Simulation summary

monoclinic Mg<sub>4</sub>MnS<sub>5</sub> (C2/m) was studied in hybrid DFT (HSE06), where its computed E<sub>g</sub> (direct) equals 3.61 eV.
C18H22N2O6 (C2) was studied in r²SCAN+rVV10, where its computed E<sub>g</sub> (direct) equals 1.83 eV.
Within hybrid DFT (HSE06), Ba4AgCuO6 (Cmcm) is found to have a computed E<sub>g</sub> (direct) of 2.42 eV and a computed E<sub>g</sub> (with SOC) of 2.27 eV.
AgTaO3 (Pnma) was studied in hybrid DFT (HSE06), where its computed E<sub>g</sub> (direct) equals 3.38 eV, its computed E<sub>g</sub> (with SOC) equals 3.34 eV and its computed smallest same-k valence-to-conduction gap with SOC equals 3.34 eV.
Within hybrid DFT (HSE06), trigonal CdCl<sub>6</sub>CsY (P312) is found to have a computed E<sub>g</sub> (direct) of 5.67 eV and a computed E<sub>g</sub> (with SOC) of 5.65 eV.
orthorhombic Al<sub>2</sub>BaN<sub>4</sub>O<sub>4</sub>Si<sub>3</sub> (Cmc2<sub>1</sub>) was studied in hybrid DFT (HSE06), where its computed E<sub>g</sub> (direct) equals 4.95 eV and its computed E<sub>g</sub> (with SOC) equals 4.95 eV.
Within hybrid DFT (HSE06), orthorhombic Cs<sub>2</sub>O<sub>5</sub>PuRb (Immm) is found to have a computed E<sub>g</sub> (direct) of 3.12 eV.
Cs2BaP2O6 (R-3m) was studied in hybrid DFT (HSE06), where its computed E<sub>g</sub> (direct) equals 6.45 eV and its computed E<sub>g</sub> (with SOC) equals 6.04 eV.
monoclinic C<sub>16</sub>H<sub>10</sub>N<sub>4</sub>O<sub>8</sub>Zn<sub>2</sub> (P2<sub>1</sub>/c) was studied in hybrid DFT (HSE06), where its computed E<sub>g</sub> (direct) equals 3.19 eV and its computed E<sub>g</sub> (with SOC) equals 3.19 eV.
rhombohedral B<sub>6</sub>Ba<sub>7</sub>O<sub>18</sub>Pt (R-3) was studied in hybrid DFT (HSE06), where its computed E<sub>g</sub> (direct) equals 4.31 eV, its computed E<sub>g</sub> (with SOC) equals 4.24 eV and its computed smallest same-k valence-to-conduction gap with SOC equals 4.26 eV.
Within hybrid DFT (HSE06), rhombohedral Mg<sub>2</sub>S<sub>3</sub>Tl<sub>2</sub> (R-3m) is found to have a computed E<sub>g</sub> (direct) of 2.91 eV and a computed E<sub>g</sub> (with SOC) of 1.73 eV.
rhombohedral BaO<sub>8</sub>Sr<sub>2</sub>V<sub>2</sub> (R-3m) was studied in hybrid DFT (HSE06), where its computed E<sub>g</sub> (direct) equals 5.47 eV and its computed E<sub>g</sub> (with SOC) equals 5.31 eV.
SrMn(CO3)2 (P312) was studied in r²SCAN+U, where its computed E<sub>g</sub> (direct) equals 3.97 eV.
triclinic Cu<sub>3</sub>ISe (P1) was studied in hybrid DFT (HSE06), where its computed E<sub>g</sub> (direct) equals 1.28 eV, its computed E<sub>g</sub> (with SOC) equals 1.27 eV and its computed smallest same-k valence-to-conduction gap with SOC equals 1.27 eV.
Within DFT (r2SCAN), tetragonal GeK<sub>2</sub>O<sub>6</sub>U (P4<sub>2</sub>/m) is found to have a computed E<sub>g</sub> (direct) of 2.57 eV and a computed E<sub>g</sub> (with SOC) of 2.28 eV.
monoclinic CrGaO<sub>3</sub> (C2/m) was studied in hybrid DFT (HSE06), where its computed E<sub>g</sub> (direct) equals 4.55 eV.
LiY2MoO6 (P21/c) was studied in hybrid DFT (HSE06), where its computed E<sub>g</sub> (direct) equals 1.85 eV.
C12H10Cl2HgN2O4 (P-1) was studied in r²SCAN+rVV10, where its computed E<sub>g</sub> (direct) equals 2.44 eV and its computed E<sub>g</sub> (with SOC) equals 2.39 eV.
Within hybrid DFT (HSE06), triclinic C<sub>15</sub>H<sub>18</sub>ClNO (P-1) is found to have a computed E<sub>g</sub> (direct) of 4.89 eV and a computed E<sub>g</sub> (with SOC) of 4.87 eV.
Sb3AsTe6 (P21/m) was studied in hybrid DFT (HSE06), where its computed E<sub>g</sub> (direct) equals 0.47 eV.
hexagonal CaSiSr (P-62m) was studied in hybrid DFT (HSE06), where its computed E<sub>g</sub> (direct) equals 0.24 eV.
Within HSE06+D3, wurtz-stannite AgCd<sub>2</sub>GaS<sub>4</sub> is found to have a computed E<sub>g</sub> (direct) of 2.32 eV. When it is measured, the band gap is 2.28 eV (single crystal, 297 K, optical absorption edge).
Within hybrid DFT (HSE06), orthorhombic Br<sub>3</sub>CuLi<sub>2</sub> (Imm2) is found to have a computed E<sub>g</sub> (direct) of 3.81 eV and a computed E<sub>g</sub> (with SOC) of 3.80 eV.
tetragonal NdO<sub>4</sub>V (I4<sub>1</sub>/amd) was studied in r²SCANh (remark: 4f levels left out), where its computed E<sub>g</sub> (direct) equals 4.29 eV. Measurements on it find a band gap of 3.72 eV (optical absorption).
hexagonal CsDyS<sub>2</sub> (P6<sub>3</sub>/mmc) was studied in hybrid DFT (HSE06) (remark: 4f levels left out), where its computed E<sub>g</sub> (direct) equals 3.73 eV and its computed E<sub>g</sub> (with SOC) equals 3.01 eV.
monoclinic ordered Sn<sub>0.2</sub>Ge<sub>0.8</sub>Te (Cm) was studied in hybrid DFT (HSE06), where its computed E<sub>g</sub> (direct) equals 0.74 eV.
Ce3Sb2N2 (C2/m) was studied in hybrid DFT (HSE06), where its computed E<sub>g</sub> (direct) equals 0.58 eV, its computed E<sub>g</sub> (with SOC) equals 0.28 eV and its computed smallest same-k valence-to-conduction gap with SOC equals 0.44 eV.
Within hybrid DFT (HSE06), NZP-type CsO<sub>12</sub>P<sub>3</sub>Zr<sub>2</sub> is found to have a computed E<sub>g</sub> (direct) of 6.39 eV and a computed E<sub>g</sub> (with SOC) of 6.36 eV.
orthorhombic AuFr<sub>3</sub>Si<sub>4</sub> (Pmmn) was studied in DFT (r2SCAN), where its computed E<sub>g</sub> (direct) equals 1.16 eV, its computed E<sub>g</sub> (with SOC) equals 0.96 eV and its computed smallest same-k valence-to-conduction gap with SOC equals 1.08 eV.
orthorhombic CrCsF<sub>6</sub>Ni (Imma) was studied in r²SCAN+U, where its computed E<sub>g</sub> (direct) equals 3.58 eV.
Within hybrid DFT (HSE06), orthorhombic AsFrLi<sub>2</sub> (Pmmn) is found to have a computed E<sub>g</sub> (direct) of 0.98 eV, a computed E<sub>g</sub> (with SOC) of 0.96 eV and a computed smallest same-k valence-to-conduction gap with SOC of 0.96 eV.
Within hybrid DFT (HSE06), trigonal Cu<sub>2</sub>GePbS<sub>4</sub> (P3<sub>1</sub>21) is found to have a computed E<sub>g</sub> (direct) of 2.58 eV, a computed E<sub>g</sub> (with SOC) of 1.33 eV, a mass density of 5.26 g/cm^3 and an E<sub>compound</sub> − E<sub>competing</sub> phases of 9 meV per atom. In the lab, Cu2GePbS4 (P31) shows a smallest direct gap of 1.78 eV (powder, diffuse reflectance). In the lab, Cu2GePbS4 (trigonal) shows a band gap of 1.55 eV.